Experimentally, Ba2NdRuO6 (P21/c) has an ordered moment of 2.3 μB (powder, for Nd, 7 K, neutron diffraction). According to DFT (r2SCAN), Ba2NdRuO6 [C2/m] (remark: 4f moments left out) has a highest magnetic moment on any atom of 1.60 μB, a μ0M of 0.00 T and an energy by which FM order is favored over the best competing order of -40 meV per magnetic atom.
According to DFT (r2SCAN), BaVC [P4/nmm] has a highest magnetic moment on any atom of 0.09 μB, a μ0M of 0.01 T and a magnitude of the spin polarisation of the Fermi-level density of states of 11 %.
According to r²SCAN+U, Li4MnW3O12 [P1] has a highest magnetic moment on any atom of 4.09 μB, a μ0M of 0.00 T and an energy by which FM order is favored over the best competing order of -4 meV per magnetic atom.
According to DFT (r2SCAN), CoNiPd2 [I4/mmm] has a highest magnetic moment on any atom of 2.22 μB, a μ0M of 0.79 T, a magnitude of the spin polarisation of the Fermi-level density of states of 77 % and an energy by which FM order is favored over the best competing order of 39 meV per magnetic atom.
At the DFT (r2SCAN) level, CaMnFeGe2 [I-4m2] shows a highest magnetic moment on any atom of 3.49 μB, a μ0M of 0.00 T, a magnitude of the spin polarisation of the Fermi-level density of states of 0.00 % and an energy by which FM order is favored over the best competing order of -73 meV per magnetic atom.
According to DFT (r2SCAN), B2 zirconium cobalt has a highest magnetic moment on any atom of 1.50 μB, a μ0M of 0.35 T, a magnitude of the spin polarisation of the Fermi-level density of states of 56 % and an energy by which FM order is favored over the best competing order of 17 meV per magnetic atom.
At the hybrid DFT (HSE06) level, HgMnTe [P4/nmm] shows a highest magnetic moment on any atom of 4.44 μB, a μ0M of 0.00 T and an energy by which FM order is favored over the best competing order of -217 meV per magnetic atom.
At the r²SCAN+U+rVV10 level, copper chromate (CuCrO4) [C2/c] shows a highest magnetic moment on any atom of 0.70 μB, a μ0M of 0.00 T and an energy by which FM order is favored over the best competing order of -9 meV per magnetic atom.
At the DFT (r2SCAN) level, Mn3Sc4In6Al11O36 [P321] (remark: the magnetic order is undecided) shows a highest magnetic moment on any atom of 3.07 μB, a μ0M of 0.07 T and an energy by which FM order is favored over the best competing order of -178 meV per magnetic atom.
At the DFT (r2SCAN) level, Ti5O8 [Cm] (remark: the magnetic order is undecided) shows a highest magnetic moment on any atom of 0.23 μB, a μ0M of 0.03 T, a magnitude of the spin polarisation of the Fermi-level density of states of 31 % and an energy by which FM order is favored over the best competing order of -0.4 meV per magnetic atom.
According to DFT (r2SCAN), Hf4TiN4 [I4/m] (remark: the magnetic order is undecided) has a highest magnetic moment on any atom of 0.17 μB, a μ0M of 0.04 T, a magnitude of the spin polarisation of the Fermi-level density of states of 21 % and an energy by which FM order is favored over the best competing order of 0.0 meV per magnetic atom.
At the DFT (r2SCAN) level, CrGe4 [P-3m1] shows a highest magnetic moment on any atom of 2.71 μB, a μ0M of 0.00 T and a magnitude of the spin polarisation of the Fermi-level density of states of 0.00 %.
According to DFT (r2SCAN), VNiSi2 [P2_1/m] has a highest magnetic moment on any atom of 0.85 μB, a μ0M of 0.00 T, a magnitude of the spin polarisation of the Fermi-level density of states of 0.00 % and an energy by which FM order is favored over the best competing order of -8 meV per magnetic atom.
According to r²SCAN+U, Li7GaCr6O14 [R-3] has a highest magnetic moment on any atom of 2.42 μB, a μ0M of 0.00 T and an energy by which FM order is favored over the best competing order of -38 meV per magnetic atom.
At the r²SCAN+U level, Mn2Au2O5 [C2/m] (remark: the magnetic order is undecided) shows a highest magnetic moment on any atom of 2.81 μB, a μ0M of 0.59 T, a magnitude of the spin polarisation of the Fermi-level density of states of 40 % and an energy by which FM order is favored over the best competing order of 1 meV per magnetic atom.
According to r²SCAN+U, Cu2NiO3 [P-1] has a highest magnetic moment on any atom of 1.66 μB, a μ0M of 0.00 T and an energy by which FM order is favored over the best competing order of -41 meV per magnetic atom.
According to DFT (r2SCAN), ZrHg2 [P4/mmm] has a highest magnetic moment on any atom of 0.38 μB, a μ0M of 0.00 T, a magnitude of the spin polarisation of the Fermi-level density of states of 0.00 % and an energy by which FM order is favored over the best competing order of -8 meV per magnetic atom.
According to DFT (r2SCAN), LaHf4Mo2 [Pm] has a highest magnetic moment on any atom of 0.08 μB, a μ0M of 0.00 T, a magnitude of the spin polarisation of the Fermi-level density of states of 1 % and an energy by which FM order is favored over the best competing order of 7 meV per magnetic atom.
As measured, CrPt (CuAu (L1_0) type, P4/mmm) has an ordered moment of 2.24 μB (for Cr, 298 K, neutron diffraction). According to DFT (r2SCAN), L10 CrPt [P4/mmm] has a highest magnetic moment on any atom of 3.06 μB, a μ0M of 0.00 T, a magnitude of the spin polarisation of the Fermi-level density of states of 0.00 % and an energy by which FM order is favored over the best competing order of -429 meV per magnetic atom.
According to r²SCAN+U, Mn3Fe9O16 [Pm] has a highest magnetic moment on any atom of 3.98 μB, a μ0M of 0.72 T and an energy by which FM order is favored over the best competing order of -179 meV per magnetic atom.
At the DFT (r2SCAN) level, Th3Al4 [Immm] (remark: the magnetic order is undecided) shows a highest magnetic moment on any atom of 0.18 μB, a μ0M of 0.07 T, a magnitude of the spin polarisation of the Fermi-level density of states of 9 % and an energy by which FM order is favored over the best competing order of 3 meV per magnetic atom.
At the DFT (r2SCAN) level, CaMnHf2Se6 [R3] shows a highest magnetic moment on any atom of 4.42 μB, a μ0M of 0.00 T and an energy by which FM order is favored over the best competing order of -6 meV per magnetic atom.
According to r²SCAN+rVV10, MgCoS2 [R3m] has a highest magnetic moment on any atom of 2.33 μB, a μ0M of 0.00 T and an energy by which FM order is favored over the best competing order of -87 meV per magnetic atom.
At the DFT (r2SCAN) level, Mg3Ni2Fe7O15F [R3m] (remark: the magnetic order is undecided) shows a highest magnetic moment on any atom of 3.89 μB, a μ0M of 0.59 T and an energy by which FM order is favored over the best competing order of -124 meV per magnetic atom.